{"compound": "NaSrP", "space_group": "P-62m", "method": "r2SCAN meta-GGA", "formation energy from the elements [eV atom⁻¹]": -0.99}
{"compound": "GeSi", "space_group": "P6_3mc", "method": "r2SCAN meta-GGA", "formation energy from the elements [eV atom⁻¹]": 0.02}
{"compound": "cesium arsenide", "space_group": "P6_3cm", "method": "r²SCAN+rVV10", "formation energy from the elements [eV atom⁻¹]": -0.47}
{"compound": "V2TaKO8", "space_group": "P-3m1", "system": "no spin", "method": "r2SCAN meta-GGA", "formation energy from the elements [eV atom⁻¹]": -2.72}
{"compound": "OsMn6Ge", "space_group": "Fm-3m", "method": "r2SCAN meta-GGA", "formation energy from the elements [eV atom⁻¹]": -0.07}
{"compound": "Cu5SrSb3", "space_group": "Cmcm", "method": "r2SCAN meta-GGA", "formation energy from the elements [eV atom⁻¹]": -0.22}
{"compound": "LuLi3", "space_group": "P6_3/mmc", "method": "r2SCAN meta-GGA", "formation energy from the elements [eV atom⁻¹]": 0.23}
{"compound": "TlNaTeO3", "space_group": "Iba2", "method": "r²SCAN+rVV10", "formation energy from the elements [eV atom⁻¹]": -1.32}
{"compound": "NbY4Te5", "space_group": "I4/m", "method": "r2SCAN meta-GGA", "formation energy from the elements [eV atom⁻¹]": -1.18}
{"compound": "SnHgTl2Se4", "space_group": "I-42m", "method": "r2SCAN meta-GGA", "formation energy from the elements [eV atom⁻¹]": -0.44}
{"compound": "MgNiPb", "space_group": "Pnma", "method": "r2SCAN meta-GGA", "formation energy from the elements [eV atom⁻¹]": -0.09}
{"compound": "DyBS3", "space_group": "P6_3/m", "method": "r2SCAN meta-GGA", "formation energy from the elements [eV atom⁻¹]": -1.33}
{"compound": "HfCoZnAl4", "space_group": "P4/mmm", "method": "r2SCAN meta-GGA", "formation energy from the elements [eV atom⁻¹]": -0.43}
{"compound": "BaCO3", "space_group": "P63mc", "lab value": "BaCO3 (witherite, Pnma): formation enthalpy -1216.3 kJ/mol, or -2.5212 eV/atom (298 K)", "method": "r2SCAN meta-GGA", "formation energy from the elements [eV atom⁻¹]": -2.43}
{"compound": "indium nitride", "lab value": "formation enthalpy -4.8 kcal/mol (298 K)", "method": "r²SCAN+rVV10", "formation energy from the elements [eV atom⁻¹]": -0.15}
{"compound": "Zn8BaS9", "space_group": "P-4m2", "method": "r2SCAN meta-GGA", "formation energy from the elements [eV atom⁻¹]": -1.12}
{"compound": "Mn2MgN2", "space_group": "I4/mmm", "method": "r2SCAN meta-GGA", "formation energy from the elements [eV atom⁻¹]": -0.50}
{"compound": "Ag3Cl2", "space_group": "F-43m", "method": "HSE06 hybrid DFT", "formation energy from the elements [eV atom⁻¹]": -0.34}
{"compound": "titanium dioxide", "space_group": "Imma", "lab value": "TiO2 (orthorhombic): formation enthalpy -912 kJ/mol, or -3.15 eV/atom (293 K)", "method": "r2SCAN meta-GGA", "formation energy from the elements [eV atom⁻¹]": -3.26}
{"compound": "ZnK3H5", "space_group": "I4/mcm", "method": "r²SCAN+rVV10", "formation energy from the elements [eV atom⁻¹]": -0.33}
{"compound": "V3NiS6", "space_group": "C2/m", "method": "r2SCAN meta-GGA", "formation energy from the elements [eV atom⁻¹]": -1.00}
{"compound": "CaMg3B4", "space_group": "P-6m2", "method": "DFT (PBEsol)", "formation energy from the elements [eV atom⁻¹]": -0.12}
{"compound": "CaLaOs4Si4", "space_group": "P4/mmm", "method": "r²SCAN+rVV10", "formation energy from the elements [eV atom⁻¹]": -0.65}
{"compound": "Al2GaP3", "space_group": "I-4m2", "method": "DFT (PBEsol)", "formation energy from the elements [eV atom⁻¹]": -0.51}
{"compound": "AlB3N4", "space_group": "P-43m", "method": "DFT (PBEsol)", "formation energy from the elements [eV atom⁻¹]": -1.12}
{"compound": "OsBaK2O6", "space_group": "P2_1/c", "method": "DFT (PBE)", "formation energy from the elements [eV atom⁻¹]": -1.66}
{"compound": "lithium hexafluorogermanate", "space_group": "P321", "method": "r2SCAN meta-GGA", "formation energy from the elements [eV atom⁻¹]": -2.96}
{"compound": "CuInS2", "space_group": "P3m1", "lab value": "CuInS2 (I-42d): formation enthalpy -222 kJ/mol (from 902 to 1,110 K, by Knudsen-cell mass spectrometry)", "method": "DFT (PBEsol)", "formation energy from the elements [eV atom⁻¹]": -0.43}
{"compound": "thallium manganese chloride", "space_group": "R-3c", "method": "r²SCAN+U", "formation energy from the elements [eV atom⁻¹]": -1.47}
{"compound": "UCs4O5", "space_group": "I4/m", "method": "r²SCAN+rVV10", "formation energy from the elements [eV atom⁻¹]": -2.46}
{"compound": "KNaSeF6", "space_group": "P21/m", "method": "r2SCAN meta-GGA", "formation energy from the elements [eV atom⁻¹]": -2.34}
{"compound": "HfSiC2", "space_group": "R3m", "method": "rev-vdW-DF2", "formation energy from the elements [eV atom⁻¹]": -0.11}